Calculated properties

Formula & Symmetry & Case & expt. & Theory & Remark & Result \\
\hline
CdScNpO$_{6}$ & #163 & - & - & r²SCAN shifted to the HSE06 gap + spin-orbit coupling & - & long-wavelength limit of the optical refractive index n$_{∞}$ 2.17; clamped-ion dielectric permittivity ε(∞) 4.72; RI at 589 nm 2.28; long-wavelength refractive-index anisotropy 0.190; birefringence at a wavelength of 589 nm 0.217; direct optical absorption onset E$_{onset}$ at 1 μm⁻¹ 2.73 eV \\
Pd$_{8}$In$_{2}$Se & #123 & - & - & DFT (r2SCAN) & metallic, and in good metals electrons carry most of the heat & electronic thermal conductivity κ$_{e}$ at 300 K estimated using the Wiedemann-Franz law 30 W m⁻¹ K⁻¹; Pugh's ratio B/G 2.96; longitudinal speed of sound 4.53 km s⁻¹; shear sound velocity 2.19 km s⁻¹; Debye sound velocity v$_{D}$ 2.46 km s⁻¹; Debye temperature T$_{D}$ 289 K; minimum lattice thermal conductivity 0.77 W m⁻¹ K⁻¹ \\
BeZnGe$_{2}$As$_{4}$ & #82 & (001) facet, terminated by half a plane of As over BeGe, from the bulk band edges & - & DFT (r2SCAN) & - & surface electron affinity (EA) 4.36 eV \\
amorphous Sn77Zr23 oxide & - & - & - & r²SCAN+rVV10 & a learned potential made the glass; this method failed its lab check; its conductivities tend to be low & Allen–Feldman κ at 600 K 1.00 W m⁻¹ K⁻¹ \\
Zn$_{0.25}$Ge$_{0.75}$Se & #62 & random-alloy phase & - & hybrid DFT (HSE06) & - & calculated band gap 1.92 eV \\
perovskite TlMnF$_{3}$ & - & - & ordered moment = 4.9 μB (for Mn, neutron powder diffraction) & AM05 & - & maximum local spin moment 4.512 Bohr magnetons \\
Rb$_{2}$CuTaSe$_{4}$ & #70 & Co$_\text{Ta}$ center & - & hybrid DFT (HSE06) & - & triple acceptor level (−2/−3) above E$_{v}$ 2.90 eV; triple acceptor level (−2/−3) below E$_{c}$ 0.01 eV \\
Sr2CaNi7B2 & R-3m & - & - & DFT (r2SCAN) & - & elastic stiffness constant C$_{11}$ 177 GPa; elastic stiffness constant C$_{12}$ 68.3 GPa; elastic stiffness constant C$_{13}$ 60.8 GPa; elastic stiffness constant C$_{33}$ 175 GPa; elastic stiffness constant C$_{44}$ 41.2 GPa; elastic stiffness constant C$_{14}$ 7.0 GPa \\
Heusler Co$_{2}$FeSn & - & - & - & r²SCAN + spin-orbit coupling & - & cobalt orbital moment m$_{orb}$ for S ∥ a 0.048 Bohr magnetons; iron orbital moment m$_{orb}$ for S ∥ a 0.046 Bohr magnetons \\
α-SnTe & - & 119Sn Mössbauer spectrum & - & r²SCAN+rVV10 & - & isomeric shift of Sn referred to CaSnO$_{3}$ or SnO$_{2}$ 3.47 mm/s; quadrupole splitting (QS) at the Sn site 0.07 mm/s; electric field gradient V$_{zz}$ at Sn -0.79 ×10²¹ V/m²; quadrupole asymmetry parameter for tin 0.00 \\
SrBi2Ta2O9 & I4/mmm & (100) surface & - & DFT (r2SCAN) & - & surface energy σ 1.06 J/m2 \\
Ca$_{5}$MgTe$_{6}$ & #12 & V$_\text{Te}$ center, site 4i at 0.26 0 0.74 & - & r²SCAN+rVV10 with HSE06 band edges & further charges may be stable & ZPL energy for hole capture by the +1 charge state 1.26 eV; d$_{FC}$ (hole capture, initial charge state +1) 0.63 eV; average phonon energy for hole capture in charge state +1 20 meV; lower bound to the Huang-Rhys S factor for hole capture at a centre in charge state +1 31.4; classical barrier for nonradiative hole capture in charge state +1 0.16 eV; E$_{em}$ (radiative h⁺ capture, initial charge +1) 0.63 eV \\
WP$_{5}$O$_{15}$ & #11 & - & - & r²SCAN+U+rVV10 & - & density-of-states mass of conduction electrons 13 m_0; N$_{C}$ (300 K) 1.1e+21 cm^-3; gap to the next-higher conduction band in the same spin channel 0.00 eV; effective hole mass 13 m_0; hole effective mass parallel to the layers 8.4 m_0; hole density-of-states effective mass 15 m_0 \\
Sr2CdSb2 & Cmc21 & temperature: 600, bands: hse06, carriers: holes, doping: 19 & - & AMSET without the carriers' screening of phonons (r²SCAN's bands fitted to HSE06's, with spin-orbit coupling) & - & thermoelectric power from AMSET for 10¹⁹ holes/cm³ at 600 K 330 μV K⁻¹; (S²σ)_max for hole doping (AMSET, T = 600 K) 9.6 μW/(cm K²); maximum p-type power factor along the best axis at 600 K from AMSET 11.7 μW/(cm K²); AMSET p-type PF_best/PF_worst at 600 K and the optimal doping for the best axis 1.4; maximum p-type thermoelectric figure of merit at 600 K (assumed κ$_{L}$) 0.43 \\
α-Ta2C & P-3m1 & (01-11) surface, ending in Ta over C & - & DFT (r2SCAN) & - & surface energy σ 2.68 J/m2 \\
brannerite-type ZnV2O6 & C2/m & partner: Ag(001), face: (0 0 1) & - & DFT (r2SCAN) & - & work of adhesion at the interface with Ag(001) calculated with the r2SCAN functional 0.34 J/m2; ratio of work of adhesion to work of cohesion for the interface with Ag(001) (DFT-r2SCAN) 0.17; r²SCAN-calculated excess energy per unit area of the interface with Ag(001) 1.28 J/m2 \\
RbMoO$_{3}$(IO$_{3}$) & #33 & - & - & DFT (r2SCAN) & - & electron occupation of the 2p subshell per oxygen atom 4.8; occupied O 2p band centre relative to the VBM -2.22 eV \\
Rb2Ba4Sn7Sb2O24 & P-1 & - & - & DFT (r2SCAN) & - & shear modulus of elasticity 31.6 GPa; modulus of elasticity 84.3 GPa \\
C$_{12}$H$_{13}$NO & #4 & - & - & r²SCAN+rVV10 & - & elastic stiffness constant C$_{11}$ 19.7 GPa; elastic stiffness constant C$_{12}$ 7.4 GPa; elastic stiffness constant C$_{13}$ 10.2 GPa; elastic stiffness constant C$_{22}$ 16.4 GPa; elastic stiffness constant C$_{23}$ 11.6 GPa; elastic stiffness constant C$_{33}$ 19.5 GPa \\
NbCo2Ru & P4/mmm & - & - & DFT (r2SCAN) & - & avg. Im ε$_{inter}$ for λ from 800 to 2500 nm 41 \\
TaON(11$\bar{1}$) (P2$_{1}$/c) with a CaH$_{2}$(001) (Pnma) overlayer & - & - & - & r²SCAN+rVV10 with HSE06 band edges & - & valence band lineup (CaH$_{2}$ measured from TaON) 0.635 eV; conduction band lineup (CaH$_{2}$ measured from TaON) 1.69 eV \\
amorphous Si33Ge17S50 & - & - & - & r²SCAN+rVV10 & a learned potential made the glass & mass density ρ$_{m}$ 2.42 g/cm³ \\
HgAsP & #24 & - & - & DFT (r2SCAN) & - & crystallographic density D$_{x}$ 7.00 g/cm³; E$_{hull}$ (compound itself excluded from the hull) 48 meV atom⁻¹; cohesive energy per atom 2.19 eV/atom; total DOS at the Fermi energy 0.09 per eV per atom \\
ScAl$_{3}$N$_{4}$(010) (Cm) [wurtzite (11-20)] with a GeSb$_{2}$Te$_{4}$(0001) (R$\bar{3}$m) overlayer & - & - & - & r²SCAN+rVV10 with HSE06 band edges & - & valence band lineup (GeSb$_{2}$Te$_{4}$ measured from ScAl$_{3}$N$_{4}$) 1.40 eV \\